Calculated properties

When Y5GeS4 in I4/m is calculated with DFT (r2SCAN), the formation energy relative to the convex hull is 1 meV atom⁻¹, the cohesive energy is 5.71 eV/atom, the DOS(E_F) is 0.34 per eV per atom, the bare linear specific-heat coefficient γ_b is 8.1 mJ/(mol K²) and the density is 4.86 g/cm3.

We ran DFT (r2SCAN) on Ag2Au2Zn7 in Imm2 and found that its formation energy relative to the convex hull is 31 meV atom⁻¹, its cohesive energy is 2.19 eV/atom, its DOS(E_F) is 0.21 per eV per atom, its bare linear specific-heat coefficient γ_b is 5.5 mJ/(mol K²), its density is 10.29 g/cm3 and its ΔH_f (incl. SOC) is -0.119 eV/atom.

When FeGe2 in I4/mcm is calculated with PBEsol+DMFT, the γ_el is 25.296 mJ/(mol K²).

When TiHf2O6 in Pbcn is calculated with r²SCAN, harmonic, at constant volume, the r2SCAN harmonic phonon heat capacity at 298 K is 169.2 J/(mol K).

When Sr2Pt3GeSi4 in P-4m2 is calculated with DFT (r2SCAN), the formation energy relative to the convex hull is 40 meV atom⁻¹, the cohesive energy is 5.13 eV/atom, the DOS(E_F) is 0.38 per eV per atom, the bare linear specific-heat coefficient γ_b is 9.0 mJ/(mol K²), the density is 8.43 g/cm3 and the ΔH_f (incl. SOC) is -0.798 eV/atom.

We ran r²SCAN+U on La2BiNiO6 in P21/c and found that its vibrational entropy at 50 K is 23 J/(mol K), its vibrational entropy at 100 K is 75 J/(mol K), its vibrational entropy at 200 K is 179 J/(mol K), its vibrational entropy at 298 K is 260 J/(mol K), its vibrational entropy at 600 K is 421 J/(mol K) and its vibrational entropy at 1000 K is 545 J/(mol K).

We ran DFT (r2SCAN) on Ga5P3Te2S in Pmm2 and found that its vibrational entropy at 50 K is 41 J/(mol K), its vibrational entropy at 100 K is 117 J/(mol K), its vibrational entropy at 200 K is 248 J/(mol K), its vibrational entropy at 298 K is 342 J/(mol K), its vibrational entropy at 600 K is 524 J/(mol K) and its vibrational entropy at 1000 K is 662 J/(mol K).

When Pd3V in Pm-3m (+2.25% strain applied along the [111] axis) is calculated with PBEsol+DMFT (remark: not the ground state), the γ_el is 73.92 mJ/(mol K²).

When GaMoNbTi in P4mm is calculated with PBEsol+DMFT, the γ_el is 4.628 mJ/(mol K²).

We ran DFT (r2SCAN) on In3La9N2 in P-3m1 and found that its formation energy relative to the convex hull is 34 meV atom⁻¹, its cohesive energy is 4.55 eV/atom, its DOS(E_F) is 0.64 per eV per atom, its bare linear specific-heat coefficient γ_b is 21.3 mJ/(mol K²) and its density is 6.64 g/cm3.

When a-C49H40B11 (1.410 g/cm3) is calculated with r²SCAN+rVV10 (remark: a learned potential made the glass), the vibrational contribution to the entropy at 300 K is 0.865 k_B per atom and the zero-point vibrational energy (ZPVE) is 209 meV atom⁻¹.

We ran DFT (r2SCAN) on Ir4NiMn3 in Pmmm and found that its formation energy relative to the convex hull is 15 meV atom⁻¹, its cohesive energy is 5.70 eV/atom, its DOS(E_F) is 0.58 per eV per atom, its bare linear specific-heat coefficient γ_b is 10.88 mJ/(mol K²), its density is 15.53 g/cm3 and its ΔH_f (incl. SOC) is -0.348 eV/atom.

When Zn5Se4S in R3m is calculated with DFT (r2SCAN), the Cv (T = 50 K) is 77 J/(mol K), the Cv (T = 100 K) is 158 J/(mol K), the Cv (T = 200 K) is 218 J/(mol K), the Cv (T = 298 K) is 234 J/(mol K), the Cv (T = 600 K) is 246 J/(mol K) and the Cv (T = 1000 K) is 248 J/(mol K).

When AlScO3 in R3c is calculated with PET-OMAD-S (machine-learned potential), the directionally averaged linear coefficient of thermal expansion (CTE) at 300 K is 5.439 ×10⁻⁶ K⁻¹, the heat-capacity-weighted average of the mode Grüneisen parameters at 300 K is 0.952, the heat capacity C_p at 300 K is 89.75 J/(mol K) and the 298.15 K entropy is 70.00 J/(mol K). When AlScO3 (Pnma) is measured, the linear thermal expansion coefficient is 9 10⁻⁶/K (283 to 1373 K, high-temperature X-ray powder diffraction).

We ran DFT (r2SCAN) on Ru5FeTi6 in Immm and found that its formation energy relative to the convex hull is 9 meV atom⁻¹, its cohesive energy is 6.08 eV/atom, its DOS(E_F) is 0.22 per eV per atom, its bare linear specific-heat coefficient γ_b is 6.4 mJ/(mol K²) and its density is 8.29 g/cm3.

When KNpS3 in Pm-3m is calculated with r²SCAN+rVV10, the formation energy relative to the convex hull is 186 meV atom⁻¹, the cohesive energy is 4.47 eV/atom, the DOS(E_F) is 0.42 per eV per atom, the bare linear specific-heat coefficient γ_b is 4.95 mJ/(mol K²), the density is 4.53 g/cm3 and the ΔH_f (incl. SOC) is -1.476 eV/atom.

We ran DFT (r2SCAN) on MnMo3Zr2 in R-3m and found that its formation energy relative to the convex hull is 25 meV atom⁻¹, its cohesive energy is 5.36 eV/atom, its DOS(E_F) is 0.70 per eV per atom, its bare linear specific-heat coefficient γ_b is 9.84 mJ/(mol K²) and its density is 8.20 g/cm3.

When Al2GaY3 in P-3m1 is calculated with DFT (r2SCAN), the formation energy relative to the convex hull is 76 meV atom⁻¹, the cohesive energy is 4.23 eV/atom, the DOS(E_F) is 0.33 per eV per atom, the bare linear specific-heat coefficient γ_b is 4.68 mJ/(mol K²) and the density is 4.67 g/cm3.

We ran DFT (r2SCAN) on CuIr2Rh3 in P4/mmm and found that its formation energy relative to the convex hull is 31 meV atom⁻¹, its cohesive energy is 5.73 eV/atom, its DOS(E_F) is 1.03 per eV per atom, its bare linear specific-heat coefficient γ_b is 14.58 mJ/(mol K²), its density is 15.44 g/cm3 and its ΔH_f (incl. SOC) is -0.001 eV/atom.

When U2CoS5 in C2/c is calculated with DFT (r2SCAN), the formation energy relative to the convex hull is 31 meV atom⁻¹, the cohesive energy is 5.27 eV/atom, the DOS(E_F) is 0.17 per eV per atom, the bare linear specific-heat coefficient γ_b is 3.28 mJ/(mol K²), the density is 7.31 g/cm3 and the ΔH_f (incl. SOC) is -1.464 eV/atom.

We ran DFT (r2SCAN) on wadeite-type K2Si4O9 and found that its vibrational entropy at 50 K is 14 J/(mol K), its vibrational entropy at 100 K is 58 J/(mol K), its vibrational entropy at 200 K is 153 J/(mol K), its vibrational entropy at 298 K is 238 J/(mol K), its vibrational entropy at 600 K is 438 J/(mol K) and its vibrational entropy at 1000 K is 612 J/(mol K). Experimentally, K2Si4O9 (A) has a standard entropy of 63.5 cal/(mol K) (298 K).

We ran DFT (r2SCAN) on La2CoGe in P21/m and found that its formation energy relative to the convex hull is 170 meV atom⁻¹, its cohesive energy is 4.54 eV/atom, its DOS(E_F) is 0.67 per eV per atom, its bare linear specific-heat coefficient γ_b is 6.32 mJ/(mol K²) and its density is 6.55 g/cm3.

When RhTi5 in Cmcm is calculated with r²SCAN, harmonic, the upper edge divided by lower edge of the lowest-frequency gap in the r2SCAN phonon spectrum (set to 1 without a gap) is 1, the r2SCAN-calculated energy of zero-point motion is 33.3 meV atom⁻¹ and the vibrational entropy S_vib at 298 K (r2SCAN) is 187.8 J/(mol K).

We ran DFT (r2SCAN) on Nb3Ta7 in P21/m and found that its formation energy relative to the convex hull is 9 meV atom⁻¹, its cohesive energy is 7.50 eV/atom, its DOS(E_F) is 1.24 per eV per atom, its bare linear specific-heat coefficient γ_b is 29.2 mJ/(mol K²), its density is 14.23 g/cm3 and its ΔH_f (incl. SOC) is 0.000 eV/atom. Measurements on Nb0.3Ta0.7 (alloy, Im-3m) find a Sommerfeld coefficient of 5.83 mJ/(mol K²).